Calculated properties

Within PET-OMAD-S (machine-learned potential), HfSiSe (space group P4/nmm) is found to have an arithmetic mean of the Voigt and Reuss shear moduli of 74.97 GPa, an aggregate Young's modulus Y (VRH) of 184.8 GPa, an elastic constant C11 of 212.3 GPa, an elastic constant C12 of 84.11 GPa, an elastic constant C13 of 77.94 GPa and an elastic constant C33 of 148.2 GPa.
Within PET-OMAD-S (machine-learned potential), TaMoN2 (space group Pmm2) is found to have an arithmetic mean of the Voigt and Reuss shear moduli of 170.1 GPa, an aggregate Young's modulus Y (VRH) of 435.4 GPa and a VRH Poisson's ratio of 0.280.
ordered PbTe0.75Se0.25 (space group Pm-3m) was studied in PET-OMAD-S (machine-learned potential), where its arithmetic mean of the Voigt and Reuss shear moduli equals 20.59 GPa, its aggregate Young's modulus Y (VRH) equals 53.60 GPa, its VRH Poisson's ratio equals 0.301, its longitudinal sound velocity vl (polycrystalline) equals 2.957 km/s, its transverse elastic wave velocity in the polycrystal equals 1.576 km/s and its ΘD (elastic) equals 164.6 K.
Within MACE-MPA-0 (machine-learned potential), ScYN2 (space group P4/nmm) is found to have an arithmetic mean of the Voigt and Reuss shear moduli of 136.3 GPa, an aggregate Young's modulus Y (VRH) of 325.8 GPa, an elastic constant C11 of 368.0 GPa, an elastic constant C12 of 77.25 GPa, an elastic constant C13 of 91.85 GPa and an elastic constant C33 of 342.2 GPa.
Within PBE+D3(BJ), B2NP (space group Cm) (+0.75% uniaxial strain along [010]) is found to have an arithmetic mean of the Voigt and Reuss shear moduli of 113.3 GPa, an aggregate Young's modulus Y (VRH) of 283.0 GPa, a strain-induced change in total energy of 0.842 meV per atom, a σ_uniaxial (tensile > 0) of 3.858 GPa and a VRH Poisson's ratio of 0.249.
Within DFT-PBEsol, YSc2InN4 (space group Cmmm) is found to have an arithmetic mean of the Voigt and Reuss shear moduli of 119.0 GPa, an aggregate Young's modulus Y (VRH) of 295.7 GPa, a VRH Poisson's ratio of 0.242, a longitudinal sound velocity vl (polycrystalline) of 7.718 km/s and a transverse elastic wave velocity in the polycrystal of 4.503 km/s.
ordered ZnSe0.5Te0.5 (space group R3m) was studied in PET-OMAD-S (machine-learned potential), where its arithmetic mean of the Voigt and Reuss shear moduli equals 24.42 GPa, its aggregate Young's modulus Y (VRH) equals 63.74 GPa, its elastic constant C11 equals 93.75 GPa, its elastic constant C12 equals 36.59 GPa, its elastic constant C13 equals 32.31 GPa and its elastic constant C33 equals 100.0 GPa.
Within MACE-MPA-0 (machine-learned potential), TaSiN2 (space group P3m1) is found to have an arithmetic mean of the Voigt and Reuss shear moduli of 88.71 GPa, an aggregate Young's modulus Y (VRH) of 234.5 GPa, an elastic constant C11 of 406.2 GPa, an elastic constant C12 of 193.8 GPa, an elastic constant C13 of 163.4 GPa and an elastic constant C33 of 227.0 GPa.
Within PET-OMAD-S (machine-learned potential), half-Heusler LiCdN is found to have an arithmetic mean of the Voigt and Reuss shear moduli of 30.30 GPa, an aggregate Young's modulus Y (VRH) of 81.98 GPa, an elastic constant C11 of 193.6 GPa, an elastic constant C12 of 42.47 GPa, an elastic constant C44 of 14.63 GPa and a VRH Poisson's ratio of 0.353.
Within PET-OMAD-S (machine-learned potential), Sc3AlN4 (space group I4/mmm) is found to have an arithmetic mean of the Voigt and Reuss shear moduli of 163.1 GPa, an aggregate Young's modulus Y (VRH) of 390.4 GPa, an elastic constant C11 of 406.1 GPa, an elastic constant C12 of 103.7 GPa, an elastic constant C13 of 120.2 GPa and an elastic constant C33 of 431.9 GPa.
Within DFT-PBEsol, alpha-LiAlO2 (space group R-3m) is found to have an arithmetic mean of the Voigt and Reuss shear moduli of 107.2 GPa, an aggregate Young's modulus Y (VRH) of 259.0 GPa, an elastic constant C11 of 411.9 GPa, an elastic constant C12 of 88.48 GPa and an elastic constant C13 of 30.71 GPa.
Within DFT-PBEsol, ordered ScSb0.25P0.75 (space group Pm-3m) is found to have an arithmetic mean of the Voigt and Reuss shear moduli of 57.51 GPa, an aggregate Young's modulus Y (VRH) of 143.2 GPa, a Γ-point frequency of the computational cell's topmost phonon branch of 333.6 cm⁻¹, a mixing energy relative to ScSb and ScP in the Fm-3m structure of 106.8 meV per atom, a VRH Poisson's ratio of 0.245 and a longitudinal sound velocity vl (polycrystalline) of 6.404 km/s.
ZrPtGe (space group F-43m) (-3% uniaxial strain along [110]) was studied in DFT-PBEsol, where its arithmetic mean of the Voigt and Reuss shear moduli equals 65.26 GPa, its aggregate Young's modulus Y (VRH) equals 173.1 GPa, its strain-induced change in total energy equals 9.718 meV per atom, its σ_uniaxial (tensile > 0) equals -5.235 GPa and its VRH Poisson's ratio equals 0.326.
Within SevenNet-0 (machine-learned potential), Mg2AuCd (space group Fm-3m) is found to have an arithmetic mean of the Voigt and Reuss shear moduli of 7.55 GPa, an aggregate Young's modulus Y (VRH) of 21.81 GPa, an elastic constant C11 of 65.40 GPa, an elastic constant C12 of 63.29 GPa, an elastic constant C44 of 20.40 GPa and a VRH Poisson's ratio of 0.443.
CaZrTa2O8 (space group C2) was studied in MACE-MPA-0 (machine-learned potential), where its arithmetic mean of the Voigt and Reuss shear moduli equals 62.26 GPa and its aggregate Young's modulus Y (VRH) equals 164.5 GPa.
In experiments on ZnO (P63mc), the Young's modulus is 125 GPa (ceramic, approximate, extrapolated to zero porosity, ultrasonic velocity), the Poisson's ratio is 0.34 and the longitudinal speed of sound is 6.4 km/s (300 K). In experiments on ZnO (zincite, P63mc), the shear modulus is 44.2 GPa (polycrystal, 298 K, 99% dense, ultrasonic interferometry). zinc-blende ZnO was studied in DFT-PBEsol, where its arithmetic mean of the Voigt and Reuss shear moduli equals 39.54 GPa, its aggregate Young's modulus Y (VRH) equals 108.8 GPa, its total energy with respect to the NaCl-type structure equals -103.4 meV per atom, its VRH Poisson's ratio equals 0.375 and its longitudinal sound velocity vl (polycrystalline) equals 5.889 km/s.
Within DFT-PBEsol, ordered Ba0.75Ca0.25S (space group Pm-3m) is found to have an arithmetic mean of the Voigt and Reuss shear moduli of 27.99 GPa, an aggregate Young's modulus Y (VRH) of 70.57 GPa, a Γ-point frequency of the computational cell's topmost phonon branch of 203.3 cm⁻¹, a VRH Poisson's ratio of 0.261, a longitudinal sound velocity vl (polycrystalline) of 4.625 km/s and a transverse elastic wave velocity in the polycrystal of 2.631 km/s.
When unstrained BP (F-43m) is measured, the shear modulus is 157 GPa (polycrystal, derived from nanoindentation modulus and X-ray bulk modulus), the Young's modulus is 324 GPa and the Poisson's ratio is 0.19. Within DFT-PBEsol, wurtzite boron monophosphide (-3.6% biaxial strain in the (11-20) plane) is found to have an arithmetic mean of the Voigt and Reuss shear moduli of 172.4 GPa, an aggregate Young's modulus Y (VRH) of 407.4 GPa, a strain-induced change in total energy of 45.56 meV per atom, a half-trace of the in-plane stress tensor (compression negative) of -18.36 GPa, a VRH Poisson's ratio of 0.181 and a longitudinal sound velocity vl (polycrystalline) of 11.77 km/s.
SrAgP (space group P6_3/mmc) was studied in PET-OMAD-S (machine-learned potential), where its arithmetic mean of the Voigt and Reuss shear moduli equals 39.18 GPa, its aggregate Young's modulus Y (VRH) equals 96.52 GPa, its elastic constant C11 equals 141.1 GPa, its elastic constant C12 equals 47.90 GPa, its elastic constant C13 equals 27.84 GPa and its elastic constant C33 equals 79.19 GPa.
TiW3Al2C2 (space group P3m1) was studied in SevenNet-l3i5 (machine-learned potential), where its arithmetic mean of the Voigt and Reuss shear moduli equals 63.33 GPa, its aggregate Young's modulus Y (VRH) equals 170.1 GPa, its elastic constant C11 equals 257.9 GPa, its elastic constant C12 equals 126.5 GPa, its elastic constant C13 equals 143.9 GPa and its elastic constant C33 equals 283.7 GPa.
In the lab, CdSe (F-43m) shows a Young's modulus of 53 GPa (film, on GaSb (211)B substrate, nanoindentation). In the lab, unstrained CdSe (P63mc) shows a shear modulus of 15.3 GPa and a Poisson's ratio of 0.37. zinc-blende cadmium(II) selenide (space group F-43m) (-1.6% biaxial strain in the (001) plane) was studied in DFT-PBEsol, where its arithmetic mean of the Voigt and Reuss shear moduli equals 14.96 GPa, its aggregate Young's modulus Y (VRH) equals 41.11 GPa, its strain-induced change in total energy equals 2.063 meV per atom, its half-trace of the in-plane stress tensor (compression negative) equals -0.687 GPa and its VRH Poisson's ratio equals 0.374.
Measurements on LiCl (Fm-3m) find a shear modulus of 19.26 GPa (rock salt, 295 K, Hill average of measured single-crystal constants, ultrasonic pulse), a Young's modulus of 47.97 GPa (NaCl structure, polycrystal, 298 K, Voigt-Reuss-Hill average of single-crystal constants, from single-crystal elastic constants), a C11 of 49.4 GPa (300 K), a C12 of 23.1 GPa (single crystal, 300 K), a C44 of 24.95 GPa (single crystal, 300 K) and a Poisson's ratio of 0.248 (rock salt, 295 K, Hill average of single-crystal constants, ultrasonic pulse). Within DFT-PBEsol, B1 lithium chloride is found to have an arithmetic mean of the Voigt and Reuss shear moduli of 23.88 GPa, an aggregate Young's modulus Y (VRH) of 58.49 GPa, an elastic constant C11 of 64.10 GPa, an elastic constant C12 of 21.04 GPa, an elastic constant C44 of 25.59 GPa and a VRH Poisson's ratio of 0.225.
Within DFT-PBEsol, zinc-blende aluminium phosphide (-1% biaxial strain in the (001) plane) is found to have an arithmetic mean of the Voigt and Reuss shear moduli of 45.87 GPa, an aggregate Young's modulus Y (VRH) of 117.7 GPa, a strain-induced change in total energy of 1.660 meV per atom, a half-trace of the in-plane stress tensor (compression negative) of -1.307 GPa and a VRH Poisson's ratio of 0.283.
When SiO2 (P3121) is measured, the shear modulus is 44.3 GPa (295 K, Voigt-Reuss-Hill average of measured elastic constants), the Young's modulus is 76 GPa (quartz, single crystal, whisker, tensile along whisker axis), the C11 is 86.83 GPa (α-quartz), the C12 is 7.09 GPa (α-quartz, single crystal, 293 K, ultrasonic), the C13 is 11.91 GPa (quartz, single crystal, constant electric field) and the C33 is 105.5 GPa (303 K, resonant ultrasound spectroscopy). alpha-quartz silicon dioxide (space group P3_121) was studied in PET-OMAD-S (machine-learned potential), where its arithmetic mean of the Voigt and Reuss shear moduli equals 39.98 GPa, its aggregate Young's modulus Y (VRH) equals 85.75 GPa, its elastic constant C11 equals 78.71 GPa, its elastic constant C12 equals 6.66 GPa, its elastic constant C13 equals 10.10 GPa and its elastic constant C33 equals 90.84 GPa.
Measurements on TlCl (Pm-3m) find a shear modulus of 9 GPa and a Young's modulus of 25 GPa. Within DFT-PBE, B1 thallous chloride is found to have an arithmetic mean of the Voigt and Reuss shear moduli of 7.01 GPa, an aggregate Young's modulus Y (VRH) of 18.65 GPa, an elastic constant C11 of 37.00 GPa, an elastic constant C12 of 9.05 GPa and an elastic constant C44 of 4.24 GPa.
GaBP2 (space group P-4m2) was studied in PET-MAD-S 1.6 (machine-learned potential), where its arithmetic mean of the Voigt and Reuss shear moduli equals 85.19 GPa, its aggregate Young's modulus Y (VRH) equals 205.7 GPa, its elastic constant C11 equals 233.0 GPa, its elastic constant C12 equals 36.90 GPa, its elastic constant C13 equals 71.46 GPa and its elastic constant C33 equals 231.8 GPa.
cadmium carbodiimide (space group R-3m) was studied in PET-OMAD-S (machine-learned potential), where its arithmetic mean of the Voigt and Reuss shear moduli equals 21.58 GPa, its aggregate Young's modulus Y (VRH) equals 60.06 GPa, its elastic constant C11 equals 113.2 GPa, its elastic constant C12 equals 58.33 GPa, its elastic constant C13 equals 76.60 GPa and its elastic constant C33 equals 247.5 GPa.
rock-salt barium monoselenide (space group Fm-3m) (at 4 GPa) was studied in DFT-PBEsol, where its arithmetic mean of the Voigt and Reuss shear moduli equals 26.12 GPa, its aggregate Young's modulus Y (VRH) equals 68.15 GPa, its elastic constant C11 equals 139.1 GPa, its elastic constant C12 equals 17.55 GPa and its elastic constant C44 equals 13.63 GPa.
When LiBr (Fm-3m) is measured, the shear modulus is 15.06 GPa (rock salt, 295 K, Hill average of single-crystal elastic constants, ultrasonic pulse), the Young's modulus is 37.67 GPa (NaCl structure, polycrystal, 298 K, Voigt-Reuss-Hill average of single-crystal constants, from single-crystal elastic constants), the C11 is 39.4 GPa (300 K), the C12 is 18.9 GPa (300 K) and the C44 is 19.3 GPa (295 K). Within DFT-PBE, NaCl-type lithium bromide is found to have an arithmetic mean of the Voigt and Reuss shear moduli of 16.19 GPa, an aggregate Young's modulus Y (VRH) of 40.17 GPa, an elastic constant C11 of 42.47 GPa, an elastic constant C12 of 17.51 GPa, an elastic constant C44 of 19.27 GPa and a Γ-point frequency of the computational cell's topmost phonon branch of 170.3 cm⁻¹.
Measurements on Al (Fm-3m) find a shear modulus of 26.1 GPa, a Young's modulus of 69 GPa (293 K), a C11 of 108 GPa (fcc), a C12 of 61 GPa (face-centred cubic, literature experiment), a C44 of 28.5 GPa (single crystal, 293 K, ultrasonic) and a Poisson's ratio of 0.34 (pure, soft). Within EAM (force field), aluminium is found to have an arithmetic mean of the Voigt and Reuss shear moduli of 30.20 GPa, an aggregate Young's modulus Y (VRH) of 80.37 GPa, an elastic constant C11 of 116.7 GPa, an elastic constant C12 of 60.25 GPa, an elastic constant C44 of 31.61 GPa and a VRH Poisson's ratio of 0.331.
Within PET-MAD-S 1.6 (machine-learned potential), B2 ScMg (space group Pm-3m) is found to have an arithmetic mean of the Voigt and Reuss shear moduli of 32.03 GPa, an aggregate Young's modulus Y (VRH) of 79.68 GPa, an elastic constant C11 of 69.63 GPa, an elastic constant C12 of 42.95 GPa, an elastic constant C44 of 56.76 GPa and a VRH Poisson's ratio of 0.244.
Within PET-OMAD-S (machine-learned potential), HfTi3N4 (space group Pm-3m) is found to have an arithmetic mean of the Voigt and Reuss shear moduli of 154.4 GPa, an aggregate Young's modulus Y (VRH) of 383.4 GPa, a Γ-point frequency of the computational cell's topmost phonon branch of 626.4 cm⁻¹, a mixing energy relative to TiN and HfN in the Fm-3m structure of 27.66 meV per atom, a VRH Poisson's ratio of 0.241 and a longitudinal sound velocity vl (polycrystalline) of 7.559 km/s.